With r2SCAN+rVV10, we obtain for amorphous As<sub>16</sub>Te<sub>58</sub>Se<sub>26</sub> (at.%) (remark: a learned potential made the glass) a c<sub>v</sub> (harmonic, 500 K) of 0.232 J/g·K and a c<sub>v</sub> (harmonic, 600 K) of 0.232 J/g·K. With HSE06 hybrid DFT, we obtain for MnPdBr<sub>6</sub> [C2/m, #12] a computed minimum direct band gap of 1.06 eV. With PET-OMat-S (machine-learned potential), we obtain for Tl<sub>4</sub>AsP<sub>3</sub>S<sub>8</sub>Se<sub>8</sub> [C2, #5] a mean atomic volume of 30 A^3/atom. With HSE06 hybrid DFT, we obtain for a statistically disordered mixed crystal of Cd<sub>x</sub>Mg<sub>1−x</sub>CN<sub>2</sub> (x = 0.633) [R-3m, #166] a computed band gap including spin-orbit coupling of 3.89 eV. Calculations on CuAgGa [C2/m, #12] with r2SCAN meta-GGA yield a Bader volume averaged over Cu sites of 12.7 Å^3, a Bader volume averaged over Ag sites of 17.9 Å^3 and a Bader volume averaged over Ga sites of 14.5 Å^3. With r2SCAN+rVV10 with HSE06 band edges, we obtain for a Se-on-In antisite (Se<sub>In</sub>) in SrIn<sub>2</sub>Se<sub>4</sub> [Fddd, #70] (32h position, fractional coordinates 0.09, 0.0, 0.95) (remark: further charges may be stable) a ZPL (e⁻ capture at q = 0) of 1.40 eV, a reorganisation energy λ for electron capture by a centre of charge 0 of 0.85 eV, a mean phonon energy ħω for electron capture at q = 0 of 15 meV, a lower-bound Huang-Rhys factor for capture of an electron by the defect with charge 0 of 55.3, a classical electron capture barrier ΔE<sub>b</sub> (initial charge 0) of 0.09 eV and an emission peak energy for radiative electron capture in charge state 0 of 0.55 eV. With HSE06 hybrid DFT, we obtain for Sc6Zn4CdSi [Cmmm] a D(E) averaged from about 0.4 eV below to about 0.4 eV above E<sub>F</sub> of 0.490 states/eV per atom. With Boltzmann equation in r2SCAN+rVV10, we obtain for SbSiTe3 [R-3, no. 148] (temperature: 300) a directionally averaged lattice thermal conductivity κ<sub>L</sub> at 300 K from the r2SCAN phonon BTE of 2.14 W/(m·K), a lattice contribution to the thermal conductivity along the least conducting axis at 300 K, calculated by solving the BTE with the r²SCAN functional of 0.88 W/(m·K), a maximum-to-minimum directional phonon thermal conductivity ratio at 300 K from vdW-corrected r²SCAN of 3.2, a mean relative phonon linewidth at 300 K (dispersion-corrected r2SCAN) of 1.6 % and a r2SCAN BTE coherent share of κ<sub>lat</sub> at 300 K of 5.00 %. In experiments on it, the thermal conductivity is 1 W/(m K) (polycrystal, 310 K, less the electrons' part). Calculations on CoGe [Pnma, #62] (600 K) with r2SCAN meta-GGA yield a phonon frequency below which 50% of the heat is carried for a grain size of 100 nm of 113 cm^-1 and a phonon frequency below which 90% of the heat is carried for a grain size of 100 nm of 220 cm^-1. Calculations on Cs<sub>2</sub>KFe(CN)<sub>6</sub> [P2<sub>1</sub>/c, #14] with r2SCAN meta-GGA yield a magnetic moment at the Fe site of 0.88 μB. With r2SCAN with HSE06's shift, we obtain for amorphous B<sub>64</sub>H<sub>29</sub>N<sub>7</sub> (2.025 g/cc) (remark: a learned potential made the glass; this method failed a lab check: refractive index) an index of refraction (n) for 633 nm light of 2.794. With r2SCAN meta-GGA, we obtain for Ti<sub>3</sub>VS<sub>4</sub> [P2/m, #10] a product of resistivity and electron mean free path along the least favourable axis of 26.4 ×10⁻¹⁶ Ω m² and a current spin polarisation P of -12 %. With r2SCAN meta-GGA, we obtain for the Hf<sub>2</sub>TaW<sub>3</sub> (10-17) surface [R-3m, #166] a surface energy of 3.2 J/m². With r2SCAN+rVV10 with HSE06 band edges, we obtain for Pnma Cr3C2(001) on R-3 CaSnO3(10-14) (remark: this method failed a lab check: a barrier's change between two metals on one substrate) an n-type Schottky barrier of 0.16 eV and a p-type Schottky barrier of 4.64 eV. Calculations on Ba2AuIn2 [Amm2] with r2SCAN meta-GGA yield an electronic density of states N(E<sub>F</sub>) with SO coupling of 0.58 per eV per atom. With r2SCAN meta-GGA, we obtain for CaRhCu<sub>4</sub> [F-43m, #216] an average net Bader charge per Ca atom of 1.32 e, an average net Bader charge per Rh atom of -0.66 e and an average net Bader charge per Cu atom of -0.17 e. Calculations on C<sub>8</sub>H<sub>4</sub>P<sub>2</sub> [P2<sub>1</sub>/c, #14] with HSE06+D3 (remark: doubtful) yield a conduction-band effective mass of 1.37 m_0. Calculations on amorphous ZrO<sub>2</sub>–SiO<sub>2</sub>–HfO<sub>2</sub> (63 mol% ZrO<sub>2</sub>, 31 mol% SiO<sub>2</sub>, 6 mol% HfO<sub>2</sub>) with r2SCAN+rVV10 (remark: a learned potential made the glass) yield a dielectric constant (electronic part) of 3.75 and a relative permittivity ε<sub>r</sub> (static) of 15.3. With PET-MAD-S 1.6 (machine-learned potential), we obtain for Ge<sub>3</sub>Sn<sub>3</sub>S<sub>4</sub>Se<sub>2</sub> [C2/m, #12] a VRH shear modulus G of 27.43 GPa, a Young's modulus E in the Hill approximation of 67.51 GPa, a Poisson's ratio ν<sub>H</sub> in the Hill approximation of 0.231, a polycrystalline longitudinal sound velocity of 3.933 km s⁻¹, a polycrystalline transverse sound velocity of 2.327 km s⁻¹ and a Debye temperature from elastic constants of 267.9 K. With HSE06 hybrid DFT, we obtain for Cu<sub>2</sub>Ti<sub>3</sub>Nb<sub>2</sub>O<sub>12</sub> [P2<sub>1</sub>/c, #14] (treated as non-magnetic) a ΔE<sub>f</sub> of -2.6 eV/atom. With r2SCAN meta-GGA, we obtain for BaZn<sub>2</sub>Al<sub>2</sub> [I4/mmm, #139] a Ba 5p PDOS per atom integrated over occupied states of 6.0, a band center ε_5p − E<sub>F</sub> of occupied Ba states of -13.25 eV, a Zn 3d PDOS per atom integrated over occupied states of 10, a band center ε_3d − E<sub>F</sub> of occupied Zn states of -7.35 eV, an Al 3p PDOS per atom integrated over occupied states of 2.8 and a band center ε_3p − E<sub>F</sub> of occupied Al states of -2.57 eV. With HSE06 hybrid DFT, we obtain for diffusion of interstitial Ni in HfSiO<sub>4</sub> [I4<sub>1</sub>/amd, #141] (zircon-type, charge state +2, unpaired electrons: 2) an E<sub>m</sub> along [0 0 1] of 0.79 eV. Calculations on YFe<sub>3</sub>Si<sub>2</sub> [P6/mmm, #191] with r2SCAN meta-GGA yield an optical reflectivity R at 450 nm of 50 %, an optical reflectivity R at 550 nm of 49 %, an optical reflectivity R at 633 nm of 56 % and an optical reflectivity R at 650 nm of 56 %. Calculations on delafossite CoPdO2 [R-3m] with r2SCAN+U yield a width of the energy range where the principal components of Re ε differ in sign of 0.62 eV and an average interband contribution to Im(ε) in the 800–2500 nm range of 3.5.